[experimental] Na2ZnSi3O8 (P21, Z = 2, diffraction): unit-cell volume = 358 Å³
[experimental] ScSi2Rh (Pnma, 16 atoms per cell, diffraction): unit-cell volume = 241 Å³
[experimental] YOF (γ, tetragonal PbFCl type, P4/nmm, 6 atoms per cell): unit-cell volume = 83 Å³
[experimental] Nb5Si3 (α, tetragonal, I4/mcm, Z = 4): unit-cell volume = 510 Å³
[experimental] C16H11ClO (P1, 29 atoms per cell, 100 K, diffraction): unit-cell volume = 296 Å³
[experimental] MnCO3 (rhodochrosite, R-3c, hexagonal axes, 30 atoms per cell): unit-cell volume = 310 Å³
[experimental] Sm (β (hcp), P63/mmc, 2 atoms per cell, high-temperature phase, above 734 C): unit-cell volume = 68 Å³
[experimental] Y2Fe3Si5 (Sc2Fe3Si5 type, P4/mnc, 40 atoms per cell): unit-cell volume = 596 Å³
[experimental] H5PbC2SBrN6 (P21/c, Z = 4, 293 K, diffraction): unit-cell volume = 822 Å³
[experimental] CuFeS2 (chalcopyrite, I-42d, 16 atoms per cell): unit-cell volume = 291 Å³
[experimental] LiNO3 (R-3c, hexagonal axes, Z = 6): unit-cell volume = 290 Å³
[experimental] C10H11BrO2 (P21, 48 atoms per cell, 100 K, diffraction): unit-cell volume = 472 Å³
[experimental] NaErS2 (delafossite (alpha-NaFeO2 type), R-3m, hexagonal axes, Z = 3, 300 K, hexagonal setting, powder XRD): unit-cell volume = 266 Å³
[experimental] CdCuH8Cl4O4 (P-1, 18 atoms per cell, 299 K, diffraction): unit-cell volume = 231 Å³
[experimental] FeS (troilite, P-62c, Z = 12, single crystal, X-ray diffraction): unit-cell volume = 362 Å³
[experimental] LiC6O5N2H5 (P21/m, Z = 2, 293 K, diffraction): unit-cell volume = 366 Å³